Computed values

formula, space group, measured, theory, result
tetragonal Nb3W4Mo, #123, -, DFT-r2SCAN, shear modulus 99.5 GPa; tensile modulus 264 GPa; Poisson ratio (ν) 0.33; theoretical density 13.9 g cm⁻³; bulk modulus 258 GPa; A^U 0.27
rhombohedral HgAsP, #160, -, r2SCAN+rVV10, shear modulus 15 GPa; tensile modulus 39 GPa
Sr2LaV2O7, Cmcm, -, DFT-r2SCAN, shear modulus 83 GPa; tensile modulus 212 GPa
tetragonal CrNbO4, #109, "CrNbO4 (alloy, P42/mnm): shear modulus 100 GPa, Young's modulus 253 GPa", r2SCAN+U, shear modulus 107 GPa; tensile modulus 277 GPa
tetragonal Sc2PtGa8, #123, -, DFT-r2SCAN, shear modulus 37.1 GPa; tensile modulus 98.3 GPa; Poisson ratio (ν) 0.32; theoretical density 7.42 g cm⁻³; bulk modulus 92.6 GPa; A^U 0.53
pilsenite (Bi4Te3), -, -, r2SCAN+D4, shear modulus 14 GPa; tensile modulus 37 GPa
cubic Ba2LaNbO6, #225, -, DFT-r2SCAN, shear modulus 46.2 GPa; tensile modulus 124 GPa; Poisson ratio (ν) 0.34; theoretical density 6.08 g cm⁻³; bulk modulus 133 GPa; A^U 2.2
orthorhombic VPd2, #71, -, DFT-r2SCAN, shear modulus 78 GPa; tensile modulus 203 GPa
tetragonal WP, #109, -, DFT-r2SCAN, shear modulus 129 GPa; tensile modulus 332 GPa
cubic NiBi2, #225, -, r2SCAN+rVV10, shear modulus 19 GPa; tensile modulus 52 GPa
LaMgZnIn2, I-4m2, -, DFT-r2SCAN, shear modulus 34.5 GPa; tensile modulus 86.2 GPa; Poisson ratio (ν) 0.25; theoretical density 6.15 g cm⁻³; bulk modulus 57.5 GPa; A^U 0.12
hexagonal LaPd3Pt2, #191, -, DFT-r2SCAN, shear modulus 56.3 GPa; tensile modulus 151 GPa; Poisson ratio (ν) 0.34; theoretical density 12.6 g cm⁻³; bulk modulus 157 GPa; A^U 0.28
In2S3, P61, "In2S3 (I41/amd): bulk modulus 57 GPa (powder, 300 K, synchrotron X-ray diffraction in a diamond anvil cell); In2S3 (β, I41/amd): density 4.613 g/cm³ (single crystal)", r2SCAN+rVV10, shear modulus 14.0 GPa; tensile modulus 36.1 GPa; Poisson ratio (ν) 0.29; theoretical density 4.21 g cm⁻³; bulk modulus 28.4 GPa; A^U 0.17
triclinic C12H8O10P2W2, #2, -, r2SCAN+rVV10, shear modulus 6.1 GPa; tensile modulus 15.5 GPa; Poisson ratio (ν) 0.28; theoretical density 2.68 g cm⁻³; bulk modulus 10.6 GPa; A^U 1.6
rhombohedral AlGeSe, #166, -, DFT-r2SCAN, shear modulus 18 GPa; tensile modulus 44 GPa
tetragonal Ir2AuBe3, #123, -, DFT-r2SCAN, shear modulus 99 GPa; tensile modulus 256 GPa
TlAlF4, P4/mmm, density 6.09 g/cm³ (tetragonal), DFT-r2SCAN, shear modulus 32.1 GPa; tensile modulus 83.5 GPa; Poisson ratio (ν) 0.30; theoretical density 6.08 g cm⁻³; bulk modulus 65.9 GPa; A^U 1.9
tetragonal CaAg12, #139, -, DFT-r2SCAN, shear modulus 23.4 GPa; tensile modulus 64.4 GPa; Poisson ratio (ν) 0.38; theoretical density 8.96 g cm⁻³; bulk modulus 87.2 GPa; A^U 0.64
orthorhombic Ta5Nb4, #69, -, DFT-r2SCAN, shear modulus 51.9 GPa; tensile modulus 143 GPa; Poisson ratio (ν) 0.38; theoretical density 13.1 g cm⁻³; bulk modulus 191 GPa; A^U 0.07
tetragonal Fe8Co3Au, #123, -, DFT-r2SCAN, shear modulus 74 GPa; tensile modulus 195 GPa
orthorhombic YMg2Rh, #63, -, DFT-r2SCAN, shear modulus 30.0 GPa; tensile modulus 78.5 GPa; Poisson ratio (ν) 0.31; theoretical density 4.67 g cm⁻³; bulk modulus 67.7 GPa; A^U 1.2
Sc2ZnAl3, R-3m, -, DFT-r2SCAN, shear modulus 73.3 GPa; tensile modulus 174 GPa; Poisson ratio (ν) 0.19; theoretical density 3.72 g cm⁻³; bulk modulus 93.8 GPa; A^U 0.02
tetragonal Mn5ZnGa4, #123, -, DFT-r2SCAN, shear modulus 58 GPa; tensile modulus 144 GPa
orthorhombic CaYGa3, #63, -, DFT-r2SCAN, shear modulus 44.8 GPa; tensile modulus 107 GPa; Poisson ratio (ν) 0.20; theoretical density 4.92 g cm⁻³; bulk modulus 57.6 GPa; A^U 0.23
rhombohedral Fe3IrSi4, #146, -, DFT-r2SCAN, shear modulus 111 GPa; tensile modulus 281 GPa
rhombohedral Y4N3, #166, -, r2SCAN+rVV10, shear modulus 64.5 GPa; tensile modulus 163 GPa; Poisson ratio (ν) 0.27; theoretical density 5.48 g cm⁻³; bulk modulus 116 GPa; A^U 1.2
tetragonal NH4ZnF3, #115, -, r2SCAN+rVV10, shear modulus 40 GPa; tensile modulus 103 GPa
Mn2SiSe4 olivine, -, "density 4.66 g/cm³ (orthorhombic, X-ray density)", DFT-r2SCAN, shear modulus 25.6 GPa; tensile modulus 66.0 GPa; Poisson ratio (ν) 0.29; theoretical density 4.69 g cm⁻³; bulk modulus 51.3 GPa; A^U 0.30
rhombohedral CdGa4As4S, #160, -, DFT-r2SCAN, shear modulus 40 GPa; tensile modulus 100 GPa
orthorhombic HfTa2Sb, #63, -, DFT-r2SCAN, shear modulus 52.0 GPa; tensile modulus 141 GPa; Poisson ratio (ν) 0.36; theoretical density 13.8 g cm⁻³; bulk modulus 162 GPa; A^U 1.7
orthorhombic La5As4Te, #71, -, r2SCAN+rVV10, shear modulus 41.6 GPa; tensile modulus 104 GPa; Poisson ratio (ν) 0.25; theoretical density 6.16 g cm⁻³; bulk modulus 69.7 GPa; A^U 1.1
tetragonal WFe2Pt3, #123, -, DFT-r2SCAN, shear modulus 121 GPa; tensile modulus 311 GPa; Poisson ratio (ν) 0.29; theoretical density 17 g cm⁻³; bulk modulus 241 GPa; A^U 0.63